Computed values

When Zn4SeTe3 [P-4m2, No. 115] is calculated with DFT (PBEsol), the lowest ω_opt(Γ) (< 0 if imaginary) is 43.78 cm^-1, the orientation-averaged linear thermal expansion coefficient α_L(300 K) is 8.140 ×10⁻⁶ K⁻¹, the Gruneisen gamma at room temperature is 0.870, the C_p(300 K) is 192.88 J/(mol K) and the absolute entropy at 298.15 K is 319.12 J/(mol K).

We ran PET-OMAD-S (machine-learned potential) on half-Heusler NiScSb [F-43m, No. 216] and found that its orientation-averaged linear thermal expansion coefficient α_L(300 K) is 10.76 ×10⁻⁶ K⁻¹, its Gruneisen gamma at room temperature is 1.639, its C_p(300 K) is 71.07 J/(mol K) and its absolute entropy at 298.15 K is 92.31 J/(mol K).

When ThMnPO [P4/nmm] is calculated with PET-OMat, harmonic (on a structure that the potential relaxed and DFT didn't), the edge ratio ν_high/ν_low of the lowest-lying vibrational band gap predicted by an ML potential (1 for a gapless spectrum) is 1.08, the zero-point vibrational energy (ZPVE) from a machine-learning interatomic potential is 46.8 meV atom⁻¹, the vibrational entropy at 298 K from a machine-learning potential is 102.8 J/(mol K) and the harmonic heat capacity at 298 K by a learned potential is 86.4 J/(mol K).

We ran DFT (PBEsol) on SnGa3Ca3Ge2H3 [R3, No. 146] and found that its orientation-averaged linear thermal expansion coefficient α_L(300 K) is 16.38 ×10⁻⁶ K⁻¹, its Gruneisen gamma at room temperature is 1.311, its C_p(300 K) is 241.1 J/(mol K) and its absolute entropy at 298.15 K is 338.4 J/(mol K).

Experimentally, TaB2 (P6/mmm) has a linear thermal expansion coefficient of 8.2 10⁻⁶/K, a linear thermal expansion coefficient of 5.85 10⁻⁶/K (polycrystal, in the basal plane, 298 to 1023 K, high-temperature X-ray diffraction), a linear thermal expansion coefficient of 7.14 10⁻⁶/K (polycrystal, along c, 298 to 1023 K, high-temperature X-ray diffraction) and a heat capacity of 11.5 cal/(mol K). When AlB2-type tantalum diboride (TaB2) is calculated with PET-OMAD-S (machine-learned potential), the lowest ω_opt(Γ) (< 0 if imaginary) is 388.9 cm^-1, the orientation-averaged linear thermal expansion coefficient α_L(300 K) is 7.498 ×10⁻⁶ K⁻¹, the linear thermal expansivity normal to the c-axis at room temperature is -3.187 ×10⁻⁶ K⁻¹, the linear thermal expansion coefficient parallel to the c axis at room temperature is 28.87 ×10⁻⁶ K⁻¹, the Gruneisen gamma at room temperature is 1.949 and the C_p(300 K) is 50.94 J/(mol K).

In experiments on Ga (Cmce), the linear thermal expansion coefficient is 18 10⁻⁶/K (α, orthorhombic, 293 K), the Grüneisen parameter is 1.5 (orthorhombic, 293 K, approximate), the heat capacity is 26.3 J/(mol K) (orthorhombic) and the standard entropy is 41 J/(mol K) (298 K). When Ga (gallium) [Cmce, No. 64] is calculated with PET-OMAD-S (machine-learned potential), the orientation-averaged linear thermal expansion coefficient α_L(300 K) is 20.82 ×10⁻⁶ K⁻¹, the Gruneisen gamma at room temperature is 1.692, the C_p(300 K) is 24.84 J/(mol K) and the absolute entropy at 298.15 K is 41.70 J/(mol K).

When CuAuBr4 [P42/m] is calculated with PET-MAD, harmonic (on a structure that the potential relaxed and DFT didn't), the edge ratio ν_high/ν_low of the lowest-lying vibrational band gap predicted by an ML potential (1 for a gapless spectrum) is 1.3, the zero-point vibrational energy (ZPVE) from a machine-learning interatomic potential is 21.2 meV atom⁻¹, the vibrational entropy at 298 K from a machine-learning potential is 276.6 J/(mol K) and the harmonic heat capacity at 298 K by a learned potential is 144.6 J/(mol K).

When YPO4 (I41/amd) is measured, the heat capacity is 99.24 J/(mol K) (298.15 K, experimental value quoted from Gavrichev et al. 2010). When xenotime yttrium phosphate (YPO4) is calculated with r²SCAN, quasi-harmonic to first order, at constant pressure, with the electrons' part, if any, the C_P (r²SCAN, T = 300 K) is 99.0 J/(mol K).

In the lab, CdS (P63mc) at ambient pressure shows a heat capacity of 49.62 J/(mol K) (300 K) and a standard entropy of 17 cal/(mol K) (298.16 K). In the lab, CdS (hexagonal, P63mc) at ambient pressure shows a linear thermal expansion coefficient of 4 10⁻⁶/K (300 K). In the lab, CdS (wurtzite, P63mc) at ambient pressure shows a Grüneisen parameter of -0.8 (low-temperature limit, from thermal expansion). We ran PET-OMAD-S (machine-learned potential) on cubic cadmium sulfide (CdS) [F-43m, No. 216] (at a pressure of 2 GPa) and found that its orientation-averaged linear thermal expansion coefficient α_L(300 K) is 1.217 ×10⁻⁶ K⁻¹, its Gruneisen gamma at room temperature is 0.159, its C_p(300 K) is 46.04 J/(mol K) and its absolute entropy at 298.15 K is 72.68 J/(mol K).

We ran r²SCAN, harmonic, at constant volume on CaAuPb [F-43m] and found that its harmonic heat capacity C_V at 298 K (r2SCAN) is 72.9 J/(mol K).

We ran a learned potential, quasi-harmonic to first order, at constant pressure, on a structure that the potential relaxed and DFT didn't on Co5LaP3 [Cmcm, No. 63] and found that its molar heat capacity C_p at room temperature using a machine-learning force field is 198.9 J/(mol K).

We ran PBEsol, quasi-harmonic to first order, at constant pressure on OsSrSi3 [I4mm, No. 107] and found that its heat capacity at constant pressure at 300 K by PBEsol is 116.5 J/(mol K).